DFT results

Al3 Co1 Ni1 Ru1 in No. 99 was studied in r2SCAN meta-GGA, where its volume equals 12.2 A^3/atom.
Al2 As2 Ga1 P1 in No. 119 was studied in DFT-LDA, where its volume equals 21.6 A^3/atom.
Ga2 Rh1 Zr2 in No. 12 was studied in r2SCAN meta-GGA, where its volume equals 18.0 A^3/atom.
Zr2Ta3Ge4 in P21/c was studied in r²SCAN+rVV10, where its volume equals 17.2 A^3/atom.
Within r2SCAN meta-GGA, Cd2 Mn3 O8 in No. 12 is found to have a volume of 11.2 A^3/atom. When it is measured, the volume is 11.22 Å³/atom (diffraction).
Ga1 Ni2 Pd1 in No. 123 was studied in r2SCAN meta-GGA, where its volume equals 12.4 A^3/atom.
Within HSE06 hybrid DFT, ordered Sr$_{0.5}$Ca$_{0.5}$ReO$_3$ in No. 26 is found to have a volume of 12.1 A^3/atom.
Within r2SCAN meta-GGA, In2Se in Pn-3m is found to have a volume of 51.4 A^3/atom.
Within r2SCAN meta-GGA, F4 Rb1 Sc1 in No. 63 is found to have a volume of 17.7 A^3/atom.
Li3BaHoO4 in Pnma was studied in r2SCAN meta-GGA, where its volume equals 12.2 A^3/atom.
Al3 Mo1 Ru2 in No. 123 was studied in GAM, where its volume equals 14.0 A^3/atom.
Within HSE06 hybrid DFT, ordered PbS$_{0.5}$Se$_{0.25}$Te$_{0.25}$ in No. 119 (at 1.5 gigapascals) is found to have a volume of 28.6 A^3/atom.
Within r2SCAN meta-GGA, Ru1 V2 in No. 12 is found to have a volume of 13.2 A^3/atom.
Within HSE06 hybrid DFT, O2 Pb1 Ti1 Zr1 in No. 63 (remark: doubtful: the cell isn't fully relaxed) is found to have a volume of 15.9 A^3/atom.
Within WC, NaAlSi in P4/nmm is found to have a volume of 20.7 A^3/atom. When NaAlSi (P4/nmm) is measured, the volume is 21.03 Å³/atom (diffraction).
Cu1 H1 K2 Mn2 S4 in No. 12 was studied in r2SCAN meta-GGA, where its volume equals 20.7 A^3/atom.
Within GGA-PBEsol, Au1 Ca2 La1 Se4 in No. 65 is found to have a volume of 25.4 A^3/atom.
Pt2Cu3Bi2Sb4 in P-3m1 was studied in r²SCAN+D4, where its volume equals 21.6 A^3/atom.
Within r2SCAN meta-GGA, As1 B4 P3 in No. 121 is found to have a volume of 12.1 A^3/atom.
Ga4AlAs3Sb2 in R3m was studied in GGA-PBEsol, where its volume equals 25.0 A^3/atom.
Within r2SCAN meta-GGA, Cd2 Mg1 Te3 in No. 21 (ordered C222 structure with 27% unlike-atom pairs) is found to have a volume of 31.0 A^3/atom.
Ba2TiSTe2Se in Immm was studied in PET-MAD-S 1.6 (machine-learned potential), where its volume equals 30.6 A^3/atom.
Within r²SCAN+rVV10, Cd1 Rb2 Se4 U1 in No. 10 is found to have a volume of 30.0 A^3/atom.
Within r2SCAN meta-GGA, Mn1 Nd1 O1 Sb1 in No. 129 is found to have a volume of 20.9 A^3/atom.